First-principles data

| compound | space group | system | method | remark | result | experiment |
|---|---|---|---|---|---|---|
| cubic Rh2CrIn | Fm-3m | - | r²SCAN | - | largest atomic magnetic moment 3.16 μ_B; magnetisation μ0M 0.00 T; magnitude of the spin polarization at the Fermi level 0.00 %; ferromagnetic stabilization energy relative to the lowest competing magnetic order -43 meV per magnetic atom | - |
| Ag5Pb2O6 | P-31m | - | r²SCAN | - | ⟨q_Bader⟩(Ag) 0.51 e; ⟨q_Bader⟩(Pb) 1.96 e; ⟨q_Bader⟩(O) -1.08 e | - |
| antiperovskite K3OBr | - | compare: mixture | RPBE | - | RPBE equilibrium volume 31.67 Å³ per atom; RPBE formation energy -1.260 eV/atom | - |
| triclinic C22H18CuLu2N2O18 | P-1 | - | r²SCAN+rVV10 shifted to the HSE06 gap | - | direct-transition absorption onset at α = 1 × 10⁴ cm⁻¹ 4.68 eV; calculated absorption edge offset above Eg 0.56 eV; direct-transition absorption onset at α = 10 × 10⁴ cm⁻¹ 5.44 eV; direct absorption coefficient at 589 nm 0.00 per μm; ideal PCE at 0.5 μm absorber thickness (direct transitions only) 0.0 % | - |
| alpha-As2Te3 | C2/m | - | BLYP | it relaxed far from the starting structure | a 28.891 Å; unit-cell parameter b 4.157 Å; unit-cell edge length c 10.965 Å; β 95.03 deg | a = 14.4 Å (300 K, on the paper's own axes) |
| C4H4BrKN2O3 | P21/c | - | r²SCAN+rVV10 | - | ⟨q_Bader⟩(K) 0.90 e; ⟨q_Bader⟩(C) 1.25 e; ⟨q_Bader⟩(O) -1.24 e; ⟨q_Bader⟩(N) -1.33 e; ⟨q_Bader⟩(H) 0.31 e; ⟨q_Bader⟩(Br) -0.75 e | - |
| tetragonal Co14IrPt | P4/mmm | - | r²SCAN | - | product of resistivity and electron mean free path along the least favourable axis 9.14 ×10⁻¹⁶ Ω m²; transport spin polarization Pt 56 % | - |
| cubic Cs4BiB3N6 | Im-3m | - | HSE | - | calculated E_gap 0.00 eV | - |
| cubic Ca3SiO | Pm-3m | - | r²SCAN | - | bulk modulus K 66 GPa | - |
| trigonal Ni2CuGa3 | P-3m1 | - | r²SCAN | - | mass per unit volume 8.799 g/cc; average nearest-neighbour interatomic distance 2.501 Å; a 4.106 Å; unit-cell edge length c 5.043 Å; average Ga-site bond length (first coordination sphere) 2.650 Å | - |
| monoclinic Ag2PbInBr8 | P2/m | - | HSE | - | size of the largest magnetic moment inside any bromine atomic sphere 0.17 μ_B; size of the largest magnetic moment inside any silver atomic sphere 0.12 μ_B | - |
| hexagonal Ta2InB | P63/mmc | - | r²SCAN | - | tantalum electric field gradient (Vzz) 13.1 ×10²¹ V/m²; EFG asymmetry parameter η at the Ta site 0.00; magnitude of the Ta quadrupole coupling constant 1008 MHz; position of the highest-frequency peak in the tantalum NQR spectrum 216 MHz; indium electric field gradient (Vzz) -20.7 ×10²¹ V/m²; EFG asymmetry parameter η at the In site 0.00 | - |
| orthorhombic Cs2Mn3Te4 | Ibam | - | r²SCAN+rVV10 | - | rigidity modulus 13.2 GPa; E 33.0 GPa; negative ratio of transverse to axial strain 0.25; mass per unit volume 5.00 g/cc; modulus of hydrostatic compression 22.0 GPa; universal anisotropic index 0.19 | - |
| monoclinic PON9 | P21/c | - | r²SCAN+rVV10 | - | 3p orbital population per P atom (occupied states) 1.5; occupied P 3p band center relative to the valence band maximum -7.01 eV; 2p orbital population per O atom (occupied states) 4.9; occupied O 2p band center relative to the valence band maximum -2.09 eV; 2p orbital population per N atom (occupied states) 3.1; occupied N 2p band center relative to the valence band maximum -4.42 eV | - |
| tetragonal TaWMo | I4mm | - | r²SCAN | - | bare intraband plasma frequency ħω_p 6.75 eV; minimum Drude plasma frequency over polarization directions 6.23 eV; lowest plasmon excitation energy 10.43 eV; plasmonic figure of merit −ε′/ε″ at 633 nm 0.03; solar absorptivity of the opaque material 37 %; luminous transmittance of a 10 nm thick film 20 % | - |
| cubic TiNiPdSn | F-43m | - | HSE | - | calculated E_gap 0.00 eV | - |
| trigonal Ni7Cu2 | P-31m | under 4 GPa | MEAM (force field) | - | volume 10.9 Å³ per atom | - |
| hexagonal CdSe | - | +1% equibiaxial strain in (10-10) | r²SCAN | - | volume 29.1 Å³ per atom | unstrained CdSe (P63mc): volume = 28.05 Å³/atom (diffraction) |
| rhombohedral SrCu3Se3 | R-3 | - | r²SCAN | - | calculated E_gap 0.00 eV | - |
| monoclinic HfZrTiNi4As4 | Pm | - | r²SCAN | - | stiffness coefficient c44 78.7 GPa; stiffness coefficient c55 62.4 GPa; stiffness coefficient c66 74.7 GPa; stiffness coefficient c15 -4.0 GPa; stiffness coefficient c25 -4.6 GPa; stiffness coefficient c35 -11.0 GPa | - |
| orthorhombic HoCoGe3(101) | Cmmm | non-spin-polarized | r²SCAN | - | surface energy 1.33 J/m² | - |
| tetragonal Ba4Sr3In | P4/mmm | - | r²SCAN | - | calculated E_gap 0.00 eV | - |
| tetragonal CoNi6Rh | P4/mmm | - | r²SCAN | - | magnetic moment at the Co site 2.04 μ_B; magnetic moment at the Rh site 0.79 μ_B | - |
| triclinic Mn7As10O18Br8 | P-1 | - | r²SCAN+U+rVV10 | - | sliding energy barrier 5.31 meV/Å^2 | - |
| HgCd2S3 | Cc | interstitial H | HSE | - | (+/0) thermodynamic transition level above the valence band edge 1.51 eV; donor ionization energy (+/0) 0.01 eV | - |
| ADP (NH6PO4) | I-42d | - | r²SCAN+rVV10 | - | net magnetization 0.00 Bohr magnetons per atom | - |
| monoclinic YIn3S6 | P21/m | - | r²SCAN | - | conduction-band density-of-states effective mass 0.23 mₑ; effective density of states for electrons at T = 300 K 2.7e+18 cm⁻³; spacing of the two lowest CBs 0.41 eV; effective mass of holes 1.4 mₑ; hole DOS mass mdh 2.7 mₑ; valence-band effective DOS at 300 K 1.1e+20 cm⁻³ | - |
| monoclinic NaLiCuH3 | P21/m | - | r²SCAN | - | magnitude of the Li quadrupole coupling constant 0.066 MHz; position of the highest-frequency peak in the lithium NQR spectrum 0.033 MHz; copper electric field gradient (Vzz) -7.02 ×10²¹ V/m²; EFG asymmetry parameter η at the Cu site 0.88; magnitude of the Cu quadrupole coupling constant 37.3 MHz; position of the highest-frequency peak in the copper NQR spectrum 20.9 MHz | - |
| monoclinic C4H2N5O6Rb | Pc | - | HSE | - | ε_inf 2.67; RI 1.63; refractive index anisotropy (Δn) 0.175; R (below Eg) 0.058; αel 18.0 Å³ per formula unit | - |
| monoclinic Li2VO2F | C2/m | - | r²SCAN+U shifted to the HSE06 gap | - | static refractive index n(0) 1.93; ε_inf 3.72; real refractive index (589 nm) 2.03; long-wavelength birefringence 0.350; refractive-index anisotropy at 589 nm 0.533; direct-transition absorption onset at α = 1 × 10⁴ cm⁻¹ 3.03 eV | - |
| AgC2N3 | P3121 | - | r²SCAN+rVV10 | - | rigidity modulus 5.2 GPa; E 14.6 GPa; negative ratio of transverse to axial strain 0.39; mass per unit volume 3.60 g/cc; modulus of hydrostatic compression 21.1 GPa; universal anisotropic index 5.1 | - |
| hexagonal Sr3Cu8Sn4 | P63mc | - | r²SCAN | metallic, and in good metals electrons carry most of the heat | ratio of bulk modulus to shear modulus 1.96; longitudinal elastic wave velocity (vl) 4.03 km/s; transverse speed of sound 2.22 km/s; average sound velocity 2.48 km/s; ΘD 274 K; κ_min 0.65 W m⁻¹ K⁻¹ | - |